F-43m InSb(110) on F-43m CdTe(110) was studied in r²SCAN+rVV10, where its work of separation (WoS) equals 0.893 J/m^2, its closest atomic contact across the interface equals 2.78 Å and its interface dipole potential equals -0.120 eV.

Within r²SCAN, dimanganese phosphide (space group I4/mcm) is found to have a minimum optical phonon frequency ω_min at the Γ point (imaginary modes negative) of 175.9 1/cm.

Within r²SCAN, Fe-B-Ni glass (28 at.% B and 12 at.% Ni, balance Fe) (remark: a learned potential made the glass) is found to have a harmonic c_V at 500 K of 0.531 J/(g K) and a harmonic c_V at 600 K of 0.543 J/(g K).

Within r²SCAN+rVV10, PaHI6 (space group C2/m) is found to have a formation energy relative to the convex hull of 17 meV/atom, a cohesive energy (E_coh) of 3.00 eV atom⁻¹, a volumetric mass density of 5.16 g/cm3 and a heat of formation with spin-orbit effects included of -0.763 eV atom⁻¹.

Within r²SCAN+rVV10, Al45.2O29.1N25.8 glass (remark: a learned potential made the glass) is found to have a specific mass of 3.11 g/cm3.

TlAgRe2O8 (space group C2/m) was studied in r²SCAN+rVV10, where its formation energy relative to the convex hull equals 44 meV/atom, its cohesive energy (E_coh) equals 5.19 eV atom⁻¹, its volumetric mass density equals 7.07 g/cm3 and its heat of formation with spin-orbit effects included equals -1.467 eV atom⁻¹.

Pnma Ca2Si(100)/P63/mmc WSe2(0001) was studied in r²SCAN+rVV10 with HSE06 band edges, where its band offset VBM(film) − VBM(substrate) equals 1.25 eV and its band offset CBM(film) − CBM(substrate) equals 0.510 eV.

Within r²SCAN, CaLaPdAu (space group Amm2) is found to have an unscreened plasma energy of the conduction electrons of 3.98 eV, a minimum unscreened plasma energy over polarizations of 3.03 eV, a lowest-energy plasmon of 11.08 eV, a −Re(ε)/Im(ε) at a wavelength of 633 nm of 0.03, an α_s (opaque sample) of 43 % and a T_vis of a 10 nm film of 35 %.

ordered Hg0.5Cd0.5Te (space group Pnma) was studied in r²SCAN+rVV10, where its pressure coefficient of the band gap dE_g/dP equals 117 meV/GPa, its computed band gap volume deformation potential equals -2.45 eV, its computed rate of change of the minimum vertical gap with the natural logarithm of volume equals -2.45 eV and its bulk modulus B equals 20.8 GPa.

Within r²SCAN, rock-salt GaN (space group Fm-3m) (+4.5% biaxial strain in the (110) plane) is found to have a volume per atom of 10.1 Å^3/atom. Measurements on unstrained GaN (P63mc) find a volume of 11.52 Å³/atom (diffraction).

ZrCo2Si2 (space group I4/mmm) was studied in r²SCAN, where its incompressibility equals 200 GPa.

Within r²SCAN+rVV10, ordered Ba3AsI1.5Cl0.5 (space group C2/m) is found to have a density of states at the Fermi energy including spin-orbit interaction of 0.39 per eV per atom.

Within r²SCAN, hcp Ag (space group P63/mmc) is found to have a phonon free energy at 50 K of 19 meV/atom, a phonon free energy at 100 K of 12 meV/atom, a phonon free energy at 200 K of -16 meV/atom, a phonon free energy at 298 K of -56 meV/atom, a phonon free energy at 600 K of -222 meV/atom and a phonon free energy at 1000 K of -502 meV/atom.

Within r²SCAN+rVV10, CeHICl (space group P63mc) is found to have a computed band gap with SOC of 0.84 eV.

Y4Ni2Ge4Bi (space group C2/m) was studied in r²SCAN, where its mean interband ε″ (800–2500 nm) equals 38.

ZrCu2P2 (space group P-3m1) was studied in r²SCAN, where its Drude plasma energy equals 2.7 eV, its root mean square electron velocity on the Fermi surface equals 0.63 ×10⁶ m/s, its spin-summed density of states at the Fermi energy equals 0.11 per eV per atom, its EPC constant λ equals 0.13, its transport electron-phonon coupling constant equals 0.15 and its phonon energy at which the cumulative transport electron-phonon coupling reaches half its total equals 18 meV.

Na2MgB4N4H20 (space group I41/a) was studied in r²SCAN, where its elastic tensor component C11 equals 23.6 GPa, its elastic tensor component C12 equals 12.5 GPa, its elastic tensor component C13 equals 12.4 GPa, its elastic tensor component C33 equals 35.7 GPa, its elastic tensor component C44 equals 4.9 GPa and its elastic tensor component C66 equals 9.7 GPa.

The point defect F_Se in CsTmZnSe3 (space group Cmcm) (site 8f at 0 0.38 0.56) was studied in HSE (remark: 4f levels left out), where its charge-state transition level (+/-) referenced to the VBM equals 2.24 eV and its charge-state transition level (+/-) under the CBM equals 0.82 eV.

BaLaCuSeS2 (space group Cmcm) was studied in r²SCAN+SOC, where its Seebeck coefficient S_a of the undoped material at 900 K equals -550 μV/K, its Seebeck tensor component S_bb at 900 K without doping equals -712 μV/K and its undoped thermopower at 900 K with ∇T along c equals -553 μV/K.

Within r²SCAN, LaRuGa2 (space group P21/m) is found to have a magnitude of the Ru quadrupole coupling constant of 154 MHz, a max. NQR freq. (Ru) of 45.8 MHz, an electric field gradient V_zz at Ga of -5.30 ×10²¹ V/m², an asymmetry parameter η of the Ga EFG tensor of 0.71, a magnitude of the Ga quadrupole coupling constant of 21.9 MHz and a max. NQR freq. (Ga) of 11.8 MHz.

O vacancy in Bi3Al5O12 (space group Ia-3d) was studied in r²SCAN with HSE06 band edges (remark: further charges may be stable), where its charge-state transition level (2+/0) referenced to the VBM equals 2.49 eV, its charge-state transition level (2+/0) under the CBM equals 1.87 eV, its charge-state transition level (0/2-) referenced to the VBM equals 3.34 eV and its charge-state transition level (0/2-) under the CBM equals 1.02 eV.

YSc2In (space group Immm) was studied in r²SCAN, where its L* (CIELAB colour) equals 77, its a* (CIELAB colour) equals 0.00, its CIELAB b* equals 4 and its chroma (C*_ab) equals 4.

Within r²SCAN+rVV10, the P-3m1 Sb2Te(0001)/Fm-3m Rb2TeCl6(111) interface (remark: this method failed a lab check: work of separation) is found to have a work of separation (WoS) of 0.22 J/m^2.

Electrons in ZnHfN2 (space group I-42d) was studied in HSE06+SOC, where its S (900 K, doping 1e+18 cm⁻³) equals -577 μV/K, its S (900 K, doping 1e+19 cm⁻³) equals -380 μV/K, its S (900 K, doping 1e+20 cm⁻³) equals -194 μV/K and its S (900 K, doping 1e+21 cm⁻³) equals -75 μV/K.